Simulation summary

r²SCAN run on rhombohedral BiAlO3, Ag on the Al site (AgAl), on 1 of 8 sublattice sites finished: calculated largest energy gap near the Fermi level = 2.173 eV, calculated E_LUMO − E_HOMO = 0.912 eV
r2SCAN+D3(BJ)-ATM run on chalcopyrite copper aluminum selenide (space group #122), Te on the Al site (TeAl), on 1 of 8 sublattice sites (remark: doubtful) finished: calculated largest energy gap near the Fermi level = 0.456 eV [experimental value: undoped CuAlSe2 (I-42d): band gap = 2.65 eV]
r2SCAN+D3(BJ)-ATM run on ZrTeS4, two-dimensional (2D) nanosheet finished: calculated largest energy gap near the Fermi level = 1.452 eV, calculated E_LUMO − E_HOMO = 1.452 eV
HISS run on Cu2MnZrS4 (space group #42) finished: calculated largest energy gap near the Fermi level = 2.759 eV, calculated E_LUMO − E_HOMO = 2.759 eV, highest spin moment of any atom = 4.357 μB
HSE06 run on K2LiGaF6 (space group #225), Ge on the Ga site (GeGa), on 1 of 4 sublattice sites finished: calculated largest energy gap near the Fermi level = 5.065 eV, calculated E_LUMO − E_HOMO = 1.893 eV, cell spin magnetic moment = 1 μB, highest spin moment of any atom = 0.418 μB
r²SCAN run on GeBi4S7 (space group #8) finished: calculated largest energy gap near the Fermi level = 0.999 eV, calculated E_LUMO − E_HOMO = 0.999 eV
HSEsol run on zinc-blende TiC (space group F-43m), neutral Cu interstitial, 54-atom cell (remark: doubtful) finished: calculated largest energy gap near the Fermi level = 0.901 eV, cell spin magnetic moment = 0.992 μB
PBEsol run on CsRbLi4Sb2 (space group #25) finished: calculated largest energy gap near the Fermi level = 0.791 eV, calculated E_LUMO − E_HOMO = 0.791 eV
HSE06 run on BaNpP2O8 (space group #15) finished: calculated largest energy gap near the Fermi level = 3.773 eV, calculated E_LUMO − E_HOMO = 3.773 eV, highest spin moment of any atom = 2.659 μB
HSE06 run on K3Cu3As2 (space group #166) finished: calculated largest energy gap near the Fermi level = 2.048 eV, calculated E_LUMO − E_HOMO = 2.048 eV
r²SCAN run on geikielite (magnesium titanium trioxide) (space group #148), Cd on the Ti site (CdTi), 25% Cd-doped finished: calculated largest energy gap near the Fermi level = 2.714 eV, calculated E_LUMO − E_HOMO = 0.642 eV [experimental value: undoped MgTiO3 (R-3): band gap = 3.7 eV (298 K)]
r2SCAN+rVV10 run on YInAlN3 (space group #4), Ti on the Y site (TiY), on 1 of 6 sublattice sites finished: calculated largest energy gap near the Fermi level = 2.302 eV, calculated E_LUMO − E_HOMO = 0.000 eV
GW (G0W0 from r2SCAN) run on InGa7TeSe7 (space group #1) finished: calculated largest energy gap near the Fermi level = 1.727 eV, calculated E_LUMO − E_HOMO = 1.727 eV
HSEsol run on ordered Sn0.1875Si0.8125 (space group #6) finished: calculated largest energy gap near the Fermi level = 0.382 eV, calculated E_LUMO − E_HOMO = 0.382 eV
HSE06 run on CaInGaF6 (space group #149), neutral H in an interstitial position (H_i), supercell size: 27 atoms finished: calculated largest energy gap near the Fermi level = 2.257 eV, calculated E_LUMO − E_HOMO = 1.769 eV, cell spin magnetic moment = 1 μB, highest spin moment of any atom = 0.101 μB
optB86b-vdW+U run on Ti3Ni4As4 (space group #121) finished: calculated largest energy gap near the Fermi level = 0.566 eV, calculated E_LUMO − E_HOMO = 0.566 eV
r2SCAN+SOC run on K2NaIrH6 (space group #225), Ti on the Ir site (TiIr), on 1 of 4 sublattice sites finished: calculated largest energy gap near the Fermi level = 1.136 eV, calculated E_LUMO − E_HOMO = 0.000 eV
DD-r2SCANH run on RbKSb2S4 (space group #5), Sn on the Sb site (SnSb) (site 2 of 2), on 1 of 8 sublattice sites (remark: doubtful) finished: calculated largest energy gap near the Fermi level = 1.929 eV
HSE06 run on Cd5ZnS6 (space group #146), neutral S vacancy defect (VS) (site 1 of 4), supercell size: 24 atoms finished: calculated largest energy gap near the Fermi level = 2.462 eV, calculated E_LUMO − E_HOMO = 2.462 eV
HSE06 run on Tl2PdBr4 (space group #123), neutral Pd vacancy defect (VPd), supercell size: 28 atoms (remark: doubtful) finished: calculated largest energy gap near the Fermi level = 1.651 eV
TASK run on In3Ga2Al3As8 (space group P222) finished: calculated largest energy gap near the Fermi level = 1.640 eV, calculated E_LUMO − E_HOMO = 1.640 eV
HSE06 run on InGaAl2N4 (space group #121), neutral Ga vacancy defect (VGa), supercell size: 32 atoms (remark: doubtful) finished: calculated largest energy gap near the Fermi level = 0.632 eV
AM05 run on zinc-blende magnesium selenide finished: calculated largest energy gap near the Fermi level = 2.615 eV, calculated E_LUMO − E_HOMO = 2.615 eV [experimental value: band gap = 4.0 eV (zincblende)]
HSE06 run on Cs2AuBi (space group Cmcm), neutral Bi vacancy, 32-atom cell finished: calculated largest energy gap near the Fermi level = 0.929 eV, calculated E_LUMO − E_HOMO = 0.000 eV, highest spin moment of any atom = 0.034 μB
DSH run on chalcopyrite zinc silicon diphosphide (space group #122) finished: calculated largest energy gap near the Fermi level = 2.012 eV, calculated E_LUMO − E_HOMO = 2.012 eV [experimental value: band gap = 2.13 eV (chalcopyrite, 300 K, pseudodirect, undoped)]
HISS run on Ga2AlN3 (space group #20), neutral Ga on the Al site (GaAl), supercell size: 48 atoms finished: calculated largest energy gap near the Fermi level = 4.626 eV, calculated E_LUMO − E_HOMO = 4.626 eV [experimental value: Ga2AlN3 (alloy, P63mc): band gap = 4.09 eV (film, photoluminescence peak)]
DD-r2SCANH run on CsRbAuP (space group #11), neutral H in an interstitial position (H_i), supercell size: 32 atoms finished: calculated largest energy gap near the Fermi level = 1.013 eV, highest spin moment of any atom = 0.038 μB
HSE06+D3(BJ) run on tellurium(IV) iodide (space group #2), Se on the Te site (SeTe), on 1 of 6 sublattice sites finished: calculated largest energy gap near the Fermi level = 1.722 eV, calculated E_LUMO − E_HOMO = 1.722 eV
HSE06 run on CdGa6N2P5 (space group #5), middle pair finished: calculated largest energy gap near the Fermi level = 0.223 eV, calculated E_LUMO − E_HOMO = 0.000 eV
HSE06+D3(BJ) run on CuN3C3H4Cl (space group #2), neutral Cu on the C site (CuC) (site 1 of 3), supercell size: 24 atoms finished: calculated largest energy gap near the Fermi level = 1.670 eV, calculated E_LUMO − E_HOMO = 1.463 eV, cell spin magnetic moment = 1 μB, highest spin moment of any atom = 0.487 μB
HSE06 run on RhGeTe (space group #61), P on the Te site (PTe), on 1 of 8 sublattice sites finished: calculated largest energy gap near the Fermi level = 0.524 eV, calculated E_LUMO − E_HOMO = 0.000 eV
r²SCAN run on CuAsO4 (space group #15), neutral Cu on the As site (CuAs), supercell size: 36 atoms finished: calculated largest energy gap near the Fermi level = 0.496 eV, calculated E_LUMO − E_HOMO = 0.496 eV